First-principles data

crystal, symmetry, system, lab value, theory, remark, result
La-Ag compound LaAg5, "F-43m, no. 216", -, -, r²SCAN, "metallic, and in good metals electrons carry most of the heat", Wiedemann–Franz estimate of κe at T = 300 K 19 W/m·K; Pugh's ratio B/G 3.74; vl 3.57 km/s; transverse elastic wave velocity vt 1.58 km/s; Debye sound velocity vD 1.79 km/s; Debye temperature TD 194 K; minimum lattice contribution to the thermal conductivity 0.50 W/m·K
Li-Pt-Al compound LiPtAl2, "Fm-3m, no. 225", -, -, r²SCAN, "metallic, and in good metals electrons carry most of the heat", Wiedemann–Franz estimate of κe at T = 300 K 120 W/m·K; Pugh's ratio B/G 1.98; vl 5.45 km/s; transverse elastic wave velocity vt 3.00 km/s; Debye sound velocity vD 3.34 km/s; Debye temperature TD 414 K; minimum lattice contribution to the thermal conductivity 1.1 W/m·K
barium strontium rhodium germanide BaSrRhGe, "R3m, no. 160", -, -, r2SCAN+rVV10, "metallic, and in good metals electrons carry most of the heat", Wiedemann–Franz estimate of the electron thermal conductivity in r2SCAN at 300 K 10 W/m·K; Pugh's ratio B/G 3.44; vl 2.68 km/s; transverse elastic wave velocity vt 1.23 km/s; Debye sound velocity vD 1.38 km/s; Debye temperature TD 126 K; minimum lattice contribution to the thermal conductivity 0.27 W/m·K
zirconium copper germanide ZrCuGe2, "P4/nmm, no. 129", -, -, r²SCAN, "metallic, and in good metals electrons carry most of the heat", Wiedemann–Franz estimate of κe at T = 300 K 31 W/m·K; Pugh's ratio B/G 1.61; vl 5.53 km/s; transverse elastic wave velocity vt 3.22 km/s; Debye sound velocity vD 3.58 km/s; Debye temperature TD 418 K; minimum lattice contribution to the thermal conductivity 1.0 W/m·K
HfIrCu4, F-43m, -, -, r²SCAN, "metallic, and in good metals electrons carry most of the heat", Wiedemann–Franz estimate of κe at T = 300 K 20 W/m·K; Pugh's ratio B/G 2.78; vl 4.74 km/s; transverse elastic wave velocity vt 2.34 km/s; Debye sound velocity vD 2.62 km/s; Debye temperature TD 332 K; minimum lattice contribution to the thermal conductivity 0.94 W/m·K
titanium aluminum carbide Ti2AlC, "R-3m, no. 166", -, "Ti2AlC (P63/mmc): longitudinal speed of sound = 8.59 km/s (polycrystal, resonant ultrasound spectroscopy), transverse speed of sound = 5.423 km/s (polycrystal, resonant ultrasound spectroscopy), Debye temperature = 619 K (polycrystal, calorimetric, low-temperature heat capacity)", r²SCAN, "metallic, and in good metals electrons carry most of the heat", Wiedemann–Franz estimate of κe at T = 300 K 51 W/m·K; Pugh's ratio B/G 1.36; vl 8.38 km/s; transverse elastic wave velocity vt 5.11 km/s; Debye sound velocity vD 5.64 km/s; Debye temperature TD 699 K; minimum lattice contribution to the thermal conductivity 1.8 W/m·K
calcium rhodium silicide Ca2Rh3Si5, "C2/c, no. 15", -, -, r²SCAN, "metallic, and in good metals electrons carry most of the heat", Wiedemann–Franz estimate of κe at T = 300 K 6.8 W/m·K; Pugh's ratio B/G 2.02; vl 6.48 km/s; transverse elastic wave velocity vt 3.53 km/s; Debye sound velocity vD 3.94 km/s; Debye temperature TD 462 K; minimum lattice contribution to the thermal conductivity 1.2 W/m·K
Hf-Ru-Zn compound Hf2RuZn, "P4/mmm, no. 123", -, -, r²SCAN, "metallic, and in good metals electrons carry most of the heat", Wiedemann–Franz estimate of κe at T = 300 K 29 W/m·K; Pugh's ratio B/G 1.96; vl 4.64 km/s; transverse elastic wave velocity vt 2.56 km/s; Debye sound velocity vD 2.85 km/s; Debye temperature TD 328 K; minimum lattice contribution to the thermal conductivity 0.81 W/m·K
ordered TiGe1.5Si0.5, "C222_1, no. 20", 300 K, -, r²SCAN, "metallic, and in good metals electrons carry most of the heat; the lattice part leaves out scattering by electrons, so may be too high", "Wiedemann–Franz estimate of κe at T = 300 K 53 W/m·K; a-axis phonon thermal conductivity κph 6.5 W/m·K; κ_lat (b axis) 7.6 W/m·K; κL,c 10 W/m·K"
NbTe3, Cmcm, -, -, r2SCAN+rVV10, "metallic, and in good metals electrons carry most of the heat", Wiedemann–Franz estimate of the electron thermal conductivity in r2SCAN at 300 K 12 W/m·K; Pugh's ratio B/G 1.65; vl 3.26 km/s; transverse elastic wave velocity vt 1.88 km/s; Debye sound velocity vD 2.09 km/s; Debye temperature TD 208 K; minimum lattice contribution to the thermal conductivity 0.44 W/m·K
ordered Ta0.625Nb0.375, "P4/mmm, no. 123", -, -, r²SCAN, "metallic, and in good metals electrons carry most of the heat", Wiedemann–Franz estimate of κe at T = 300 K 40 W/m·K; Pugh's ratio B/G 3.67; vl 4.39 km/s; transverse elastic wave velocity vt 1.96 km/s; Debye sound velocity vD 2.21 km/s; Debye temperature TD 251 K; minimum lattice contribution to the thermal conductivity 0.67 W/m·K
FeAl6, Cmcm, at 300 K, -, r²SCAN, "metallic, and in good metals electrons carry most of the heat; the lattice part leaves out scattering by electrons, so may be too high", "Wiedemann–Franz estimate of κe at T = 300 K 18 W/m·K; a-axis phonon thermal conductivity κph 4.6 W/m·K; κ_lat (b axis) 4.4 W/m·K; κL,c 3.7 W/m·K"
Mg-Rh-Ir-Ga compound Mg3RhIr2Ga3, "P-62m, no. 189", -, -, r²SCAN, "metallic, and in good metals electrons carry most of the heat", Wiedemann–Franz estimate of κe at T = 300 K 54 W/m·K; Pugh's ratio B/G 2.34; vl 4.78 km/s; transverse elastic wave velocity vt 2.49 km/s; Debye sound velocity vD 2.79 km/s; Debye temperature TD 333 K; minimum lattice contribution to the thermal conductivity 0.88 W/m·K
Nb2C, Pnma, -, "NbC0.5 (alloy, rhombic): Debye temperature = 662 K (calorimetric)", r²SCAN, "metallic, and in good metals electrons carry most of the heat", Wiedemann–Franz estimate of κe at T = 300 K 20 W/m·K; Pugh's ratio B/G 1.88; vl 7.23 km/s; transverse elastic wave velocity vt 4.04 km/s; Debye sound velocity vD 4.49 km/s; Debye temperature TD 554 K; minimum lattice contribution to the thermal conductivity 1.5 W/m·K
ordered SrIn1.5Al0.5, "Cm, no. 8", -, -, r²SCAN, "metallic, and in good metals electrons carry most of the heat", Wiedemann–Franz estimate of κe at T = 300 K 18 W/m·K; Pugh's ratio B/G 1.55; vl 3.82 km/s; transverse elastic wave velocity vt 2.25 km/s; Debye sound velocity vD 2.50 km/s; Debye temperature TD 243 K; minimum lattice contribution to the thermal conductivity 0.50 W/m·K
Ir2CuZn5, I4/mmm, -, -, r²SCAN, "metallic, and in good metals electrons carry most of the heat", Wiedemann–Franz estimate of κe at T = 300 K 45 W/m·K; Pugh's ratio B/G 2.57; vl 4.70 km/s; transverse elastic wave velocity vt 2.38 km/s; Debye sound velocity vD 2.67 km/s; Debye temperature TD 335 K; minimum lattice contribution to the thermal conductivity 0.94 W/m·K
DyCu2Ge2, I4/mmm, -, -, r²SCAN, "metallic, and in good metals electrons carry most of the heat", Wiedemann–Franz estimate of κe at T = 300 K 54 W/m·K; Pugh's ratio B/G 1.83; vl 4.74 km/s; transverse elastic wave velocity vt 2.66 km/s; Debye sound velocity vD 2.96 km/s; Debye temperature TD 346 K; minimum lattice contribution to the thermal conductivity 0.86 W/m·K
Ti3NbN4, Pm-3m, at 300 K, -, r²SCAN, "metallic, and in good metals electrons carry most of the heat; the lattice part leaves out scattering by electrons, so may be too high", Wiedemann–Franz estimate of κe at T = 300 K 28 W/m·K; κL 40 W/m·K; isotopically pure κph 43 W/m·K; lattice thermal conductivity at a grain size of 100 nm 18 W/m·K; lattice component of thermal diffusivity 12 mm²/s; CV/V 3.20 MJ/(m³ K); heat-capacity-weighted anharmonic phonon linewidth as a percentage of frequency 0.83
Ti2GaC MAX phase, P63/mmc, -, -, r²SCAN, "metallic, and in good metals electrons carry most of the heat", Wiedemann–Franz estimate of κe at T = 300 K 50 W/m·K; Pugh's ratio B/G 1.27; vl 7.57 km/s; transverse elastic wave velocity vt 4.69 km/s; Debye sound velocity vD 5.17 km/s; Debye temperature TD 645 K; minimum lattice contribution to the thermal conductivity 1.7 W/m·K
Ni2Pt2GeSi, "P4mm, no. 99", -, -, r²SCAN, "metallic, and in good metals electrons carry most of the heat", Wiedemann–Franz estimate of κe at T = 300 K 69 W/m·K; Pugh's ratio B/G 3.37; vl 4.83 km/s; transverse elastic wave velocity vt 2.23 km/s; Debye sound velocity vD 2.51 km/s; Debye temperature TD 317 K; minimum lattice contribution to the thermal conductivity 0.93 W/m·K
CsCl-type YAg, -, -, -, r²SCAN, "metallic, and in good metals electrons carry most of the heat", Wiedemann–Franz estimate of κe at T = 300 K 40 W/m·K; Pugh's ratio B/G 2.38; vl 4.06 km/s; transverse elastic wave velocity vt 2.11 km/s; Debye sound velocity vD 2.36 km/s; Debye temperature TD 244 K; minimum lattice contribution to the thermal conductivity 0.56 W/m·K
La-Zn-Al compound LaZnAl3, "I-4m2, no. 119", -, -, r²SCAN, "metallic, and in good metals electrons carry most of the heat", Wiedemann–Franz estimate of κe at T = 300 K 26 W/m·K; Pugh's ratio B/G 1.89; vl 5.25 km/s; transverse elastic wave velocity vt 2.92 km/s; Debye sound velocity vD 3.26 km/s; Debye temperature TD 353 K; minimum lattice contribution to the thermal conductivity 0.82 W/m·K
yttrium hafnium antimonide YHfSb, "P4/nmm, no. 129", -, -, r2SCAN+rVV10, "metallic, and in good metals electrons carry most of the heat", Wiedemann–Franz estimate of the electron thermal conductivity in r2SCAN at 300 K 19 W/m·K; Pugh's ratio B/G 1.97; vl 4.26 km/s; transverse elastic wave velocity vt 2.34 km/s; Debye sound velocity vD 2.61 km/s; Debye temperature TD 267 K; minimum lattice contribution to the thermal conductivity 0.59 W/m·K
scandium zirconium oxide Sc2ZrO, "P6_3/mmc, no. 194", -, -, r²SCAN, "metallic, and in good metals electrons carry most of the heat", Wiedemann–Franz estimate of the electron thermal conductivity in PBEsol at 300 K 10 W/m·K; Pugh's ratio B/G 1.65; vl 6.38 km/s; transverse elastic wave velocity vt 3.69 km/s; Debye sound velocity vD 4.09 km/s; Debye temperature TD 470 K; minimum lattice contribution to the thermal conductivity 1.1 W/m·K
Co-Pt compound CoPt3, "Pm-3m, no. 221", -, -, r²SCAN, "metallic, and in good metals electrons carry most of the heat", Wiedemann–Franz estimate of the electron thermal conductivity in PBEsol at 300 K 95 W/m·K; Pugh's ratio B/G 2.53; vl 4.49 km/s; transverse elastic wave velocity vt 2.29 km/s; Debye sound velocity vD 2.56 km/s; Debye temperature TD 313 K; minimum lattice contribution to the thermal conductivity 0.85 W/m·K
CaSc2Pd3, P4/mmm, -, -, r²SCAN, "metallic, and in good metals electrons carry most of the heat", Wiedemann–Franz estimate of κe at T = 300 K 70 W/m·K; Pugh's ratio B/G 2.73; vl 4.49 km/s; transverse elastic wave velocity vt 2.23 km/s; Debye sound velocity vD 2.50 km/s; Debye temperature TD 278 K; minimum lattice contribution to the thermal conductivity 0.70 W/m·K
Sr-Mg-In compound Sr3Mg6In5, "Immm, no. 71", -, -, r²SCAN, "metallic, and in good metals electrons carry most of the heat", Wiedemann–Franz estimate of κe at T = 300 K 15 W/m·K; Pugh's ratio B/G 1.64; vl 3.98 km/s; transverse elastic wave velocity vt 2.31 km/s; Debye sound velocity vD 2.56 km/s; Debye temperature TD 253 K; minimum lattice contribution to the thermal conductivity 0.53 W/m·K
hcp Lu, -, -, "longitudinal speed of sound = 2.765 km/s (293 K), transverse speed of sound = 1.574 km/s (293 K), Debye temperature = 183.2 K (calorimetric, value at 0 K)", r²SCAN, "metallic, and in good metals electrons carry most of the heat", Wiedemann–Franz estimate of κe at T = 300 K 15 W/m·K; Pugh's ratio B/G 1.33; vl 3.13 km/s; transverse elastic wave velocity vt 1.92 km/s; Debye sound velocity vD 2.12 km/s; Debye temperature TD 205 K; minimum lattice contribution to the thermal conductivity 0.41 W/m·K
lanthanum aluminum selenide La2Al2Se, "R-3m, no. 166", -, -, r2SCAN+rVV10, "metallic, and in good metals electrons carry most of the heat", Wiedemann–Franz estimate of the electron thermal conductivity in r2SCAN at 300 K 12 W/m·K; Pugh's ratio B/G 1.46; vl 5.02 km/s; transverse elastic wave velocity vt 3.00 km/s; Debye sound velocity vD 3.32 km/s; Debye temperature TD 331 K; minimum lattice contribution to the thermal conductivity 0.69 W/m·K
BaSc2Sb2O, P4/mmm, -, -, r2SCAN+rVV10, "metallic, and in good metals electrons carry most of the heat", Wiedemann–Franz estimate of the electron thermal conductivity in r2SCAN at 300 K 13 W/m·K; Pugh's ratio B/G 1.50; vl 4.56 km/s; transverse elastic wave velocity vt 2.71 km/s; Debye sound velocity vD 3.00 km/s; Debye temperature TD 307 K; minimum lattice contribution to the thermal conductivity 0.65 W/m·K
WPt3Cu2, P4/mmm, -, -, r²SCAN, "metallic, and in good metals electrons carry most of the heat", Wiedemann–Franz estimate of the electron thermal conductivity in PBEsol at 300 K 63 W/m·K; Pugh's ratio B/G 2.47; vl 4.54 km/s; transverse elastic wave velocity vt 2.33 km/s; Debye sound velocity vD 2.61 km/s; Debye temperature TD 321 K; minimum lattice contribution to the thermal conductivity 0.88 W/m·K
D023 MnPd3, "I4/mmm, no. 139", 300 K, -, r²SCAN, "metallic, and in good metals electrons carry most of the heat; the lattice part leaves out scattering by electrons, so may be too high", "Wiedemann–Franz estimate of the electron thermal conductivity in PBEsol at 300 K 43 W/m·K; a-axis phonon thermal conductivity κph 5.3 W/m·K; κ_lat (b axis) 5.3 W/m·K; κL,c 4.7 W/m·K"